Computed values

In the lab, CoHf (Pm-3m) shows a formation enthalpy of -95 kJ/mol (experimental value quoted from Guo and Kleppa). r2SCAN meta-GGA predicts that B2 CoHf [Pm-3m] has a hull distance of 0.0 meV atom⁻¹, a cohesive energy (E_coh) of 5.96 eV per atom, a total DOS at the Fermi energy of 0.38 per eV per atom, a γ_bare of 1.78 mJ/(mol K²), a crystal density of 12.39 g/cc and a heat of formation with spin-orbit effects included of -0.423 eV per atom.
r2SCAN meta-GGA predicts that Ga6Mg23 [Fm-3m] has a hull distance of 58 meV atom⁻¹, a cohesive energy (E_coh) of 1.99 eV per atom, a total DOS at the Fermi energy of 0.37 per eV per atom, a γ_bare of 25.5 mJ/(mol K²) and a crystal density of 2.54 g/cc.
r2SCAN meta-GGA predicts that Ba2ThIrO6 [Fm-3m] has a hull distance of 23 meV atom⁻¹, a cohesive energy (E_coh) of 6.15 eV per atom, a total DOS at the Fermi energy of 0.41 per eV per atom, a γ_bare of 9.8 mJ/(mol K²), a crystal density of 8.47 g/cc and a heat of formation with spin-orbit effects included of -2.757 eV per atom.
r2SCAN meta-GGA gives InY2 [P63/mmc] a heat capacity at constant volume (50 K) of 36.9 J/(mol K), a heat capacity at constant volume (100 K) of 60.6 J/(mol K), a heat capacity at constant volume (200 K) of 70.8 J/(mol K), a heat capacity at constant volume (298 K) of 72.9 J/(mol K), a heat capacity at constant volume (600 K) of 74.4 J/(mol K) and a heat capacity at constant volume (1000 K) of 74.7 J/(mol K).
PBEsol+DMFT predicts that Co2IrTi3 [P-3m1] (+1% strain applied along the [1-100] axis) has a Sommerfeld coefficient of 38.502 mJ/(mol K²).
r2SCAN meta-GGA gives FeMnSi [P-62m] a phonon contribution to the entropy (T = 50 K) of 3.3 J/(mol K), a phonon contribution to the entropy (T = 100 K) of 16.8 J/(mol K), a phonon contribution to the entropy (T = 200 K) of 48.0 J/(mol K), a phonon contribution to the entropy (T = 298 K) of 72.6 J/(mol K), a phonon contribution to the entropy (T = 600 K) of 121.2 J/(mol K) and a phonon contribution to the entropy (T = 1000 K) of 158.7 J/(mol K).
r2SCAN meta-GGA predicts that Nb7Pt [R-3m] has a hull distance of 29 meV atom⁻¹, a cohesive energy (E_coh) of 6.56 eV per atom, a total DOS at the Fermi energy of 0.58 per eV per atom, a γ_bare of 11.04 mJ/(mol K²), a crystal density of 10 g/cc and a heat of formation with spin-orbit effects included of -0.224 eV per atom.
r2SCAN meta-GGA gives CoCr2Ir [I4/mmm] a hull distance of 102 meV atom⁻¹, a cohesive energy (E_coh) of 4.73 eV per atom, a total DOS at the Fermi energy of 1.00 per eV per atom, a γ_bare of 9.44 mJ/(mol K²), a crystal density of 11.5 g/cc and a heat of formation with spin-orbit effects included of -0.025 eV per atom.